CaV2O4 (P2_1/m) by HSE06 hybrid DFT -> maximum magnitude of the atomic-sphere moment μ(V) 1.49 μ_B [measured: CaV2O4 (monoclinic distorted CaFe2O4-type, P21/c): ordered moment 0.97 μB (single crystal, for V, 6 K, single-crystal neutron diffraction)]
Sr3InCrO6 (R-3c) by HSE06 hybrid DFT -> maximum magnitude of the atomic-sphere moment μ(Cr) 2.46 μ_B
Ni6PdO8 (Fm-3m) by HSE06 hybrid DFT -> maximum magnitude of the atomic-sphere moment μ(Ni) 1.69 μ_B
Ce4O3N (Pm-3m) by HSE06 hybrid DFT -> maximum magnitude of the atomic-sphere moment μ(Ce) 0.96 μ_B
LiZnVF6 (P321) by HSE06 hybrid DFT -> maximum magnitude of the atomic-sphere moment μ(V) 1.54 μ_B
TbCrO3 (Pnma) by HSE06 hybrid DFT (remark: 4f moments left out) -> maximum magnitude of the atomic-sphere moment μ(Cr) 2.41 μ_B [measured: ordered moment 2.85 μB (for Cr, 4.2 K)]
Mn4SiO7 (P63) by HSE06 hybrid DFT -> maximum magnitude of the atomic-sphere moment μ(Mn) 4.17 μ_B
BaMg30MnO32 (P4/mmm) by HSE06 hybrid DFT -> maximum magnitude of the atomic-sphere moment μ(Mn) 4.20 μ_B